DFT results

1. Li2BeSe2 (space group P-4m2): r2SCAN+rVV10 atomic volume 16.1 Å3/atom
2. half-Heusler ScAuSn (space group #216): r2SCAN+rVV10 atomic volume 22.2 Å3/atom; vs expt.: volume 22.04 Å³/atom (diffraction)
3. H2 Li1 O2 P1 (space group #12): r2SCAN+rVV10 atomic volume 12.2 Å3/atom; vs expt.: volume 12.86 Å³/atom (293 K, diffraction)
4. O2 Zr1 (space group #137), +1% biaxial strain parallel to (001): DFT-PBEsol atomic volume 11.3 Å3/atom; vs expt.: unstrained O2 Zr1 (P42/nmc): volume 11.16 Å³/atom (diffraction)